Cs1 F6 Ir1 (R$\bar{3}$m, rhombohedral), uniaxial [0001] strain of +1.5%, laterally clamped
functional: HSEsol
largest atomic spin magnetic moment: 1.383 μB

Ba2 La1 O6 Ru1 (R$\bar{3}$, rhombohedral), uniaxial [1$\bar{1}$00] strain of +1.6%, laterally clamped
functional: DFT-PBEsol
largest atomic spin magnetic moment: 1.504 μB
energy difference ΔE with respect to the unstrained lattice: 2.066 meV/atom
tension-positive uniaxial stress: 2.947 GPa
measured: unstrained Ba2 La1 O6 Ru1 (P-1): ordered moment = 1.96 μB (powder, for Ru, neutron diffraction)

2H-VTe$_{2}$ (P6$_{3}$/mmc, hexagonal)
functional: BEEF-vdW
largest atomic spin magnetic moment: 1.070 μB

KMnSbI6 (P312), (11-20) surface, 7.6 Å film
functional: DFT (r2SCAN)
remark: doubtful: the result may have an error that comes from the set-up or the analysis
largest atomic spin magnetic moment: 4.520 μB

S1 Te1 W1 (P$\bar{6}$m2, hexagonal), neutral W vacancy defect (Vac$_\text{W}$) (next to 6 S), calculated in a cell of 24 atoms
functional: DFT (LDA)
largest atomic spin magnetic moment: 0.000 μB

Br1 O1 Sm1 (P4/nmm, tetragonal)
functional: HSEsol
largest atomic spin magnetic moment: 4.917 μB

orthorhombic CuGeO$_{3}$, Ge-site Pb (Pb$_\text{Ge}$), on 1 of 8 sublattice sites
functional: r²SCAN+D3(BJ)
remark: not the ground state
largest atomic spin magnetic moment: 0.712 μB

Eu1 K1 O3 Pd1 (C2/m, monoclinic)
functional: hybrid DFT (HSE06)
largest atomic spin magnetic moment: 5.976 μB

Cr1 Hf2 N4 Ti1(100) surface (I$\bar{4}$m2, tetragonal), thickness t = 10.9 Å
functional: hybrid DFT (HSE06)
remark: doubtful
largest atomic spin magnetic moment: 3.484 μB

Hf2 S5 Se1 V1 (Cm, monoclinic), P = 1 GPa
functional: hybrid DFT (HSE06)
largest atomic spin magnetic moment: 1.103 μB

Co1 F6 Na1 (R$\bar{3}$, rhombohedral), in the NaIrF$_{6}$ lattice
functional: DFT (r2SCAN)
remark: doubtful: two programs disagree under PBEsol
largest atomic spin magnetic moment: 1.410 μB

F5 Sr1 Ti1 (C2/c, monoclinic), P = 1.5 GPa
functional: r²SCAN+D3(BJ)
largest atomic spin magnetic moment: 0.755 μB

Ca1 Cs1 I3 (R$\bar{3}$c, rhombohedral), neutral I self-interstitial (I$_\text{i}$), calculated in a cell of 30 atoms
functional: DFT-PBEsol
remark: doubtful: the cell, or its vacuum, may be too small for this result
largest atomic spin magnetic moment: 0.344 μB